Task: estimate the r²SCAN result for LaTa2O6 (space group No. 225).
Answer: volume 13.8 Å³/atom

Task: estimate the GGA-PBEsol result for Ca3NSb (space group Pm-3m).
Answer: volume 22.3 Å³/atom
In experiments on it, the volume is 22.87 Å³/atom (diffraction).

Task: estimate the GGA-PBEsol result for NaDyTi2O6 (space group No. 146).
Answer: volume 11.1 Å³/atom

Task: estimate the r2SCAN+rVV10 result for Sc2RuIn (space group No. 123).
Answer: volume 19.1 Å³/atom
Measurements on it find a volume of 19.23 Å³/atom (293 K, diffraction).

Q: What does r²SCAN give for MgZn2O3 (space group No. 44)?
A: The volume is 11.8 Å³/atom.

Q: What does PBEsol+D3 give for AlBNAs (space group R3m) (+1.6% biaxial strain in the (10-10) plane)?
A: The volume is 12.6 Å³/atom.

Q: What does r²SCAN give for BaScO2(OH) (space group Pmc21)?
A: The volume is 12.8 Å³/atom.

Q: What does r2SCAN+U give for VO (space group No. 187)?
A: The volume is 10.1 Å³/atom.
Measurements on VO (Fm-3m) find a volume of 8.57 Å³/atom (diffraction).

Q: What does r²SCAN give for Ce4PdTl12 (space group No. 229)?
A: The volume is 27.1 Å³/atom.

Q: What does GGA-PBEsol give for Mg4PbGe (space group No. 123)?
A: The volume is 23.9 Å³/atom.

Q: What does r²SCAN give for YTh2C (space group P-3m1)?
A: The volume is 27.5 Å³/atom.

Q: What does HSE give for LiBaInAs2 (space group No. 156)?
A: The volume is 26.9 Å³/atom.

Q: What does optB88-vdW give for La6AlInN2 (space group No. 225)?
A: The volume is 27.3 Å³/atom.

Task: estimate the r2SCAN+rVV10 result for CaMg2P2 (space group No. 164).
Answer: volume 21.4 Å³/atom

Q: What does r2SCAN+U give for Li7Mo8O16 (space group No. 8)?
A: The volume is 10.6 Å³/atom.

Task: estimate the GGA-PBEsol result for YRh2Zn3 (space group No. 28).
Answer: volume 16.3 Å³/atom